compound & space group & method & result & lab value \\
\hline
CaNiGe & P4/nmm & r²SCAN & energy below which phonons contribute half of the electrical resistivity at 77 K 10 meV & - \\
La$_2$Ni$_3$Si$_5$ & Ibam & r²SCAN & average Bader charge of La 1.46 e; average Bader charge of Ni -0.64 e; average Bader charge of Si -0.20 e & - \\
KInS2 & I-4m2 & DFT-LDA & volume 24.5 Å³ per atom & KInS2 (C2/c): volume = 27.91 Å³/atom (diffraction) \\
AmSeS & P2$_1$/c & r²SCAN & 6d-projected electron count per Am site in the occupied bands 1.9; 5f-projected electron count per Am site in the occupied bands 6.5; americium 5f band centre (filled states only, Fermi level at zero) -0.67 eV; 4p-projected electron count per Se site in the occupied bands 4.1; selenium 4p band centre (filled states only, Fermi level at zero) -3.40 eV; 3p-projected electron count per S site in the occupied bands 4.5 & - \\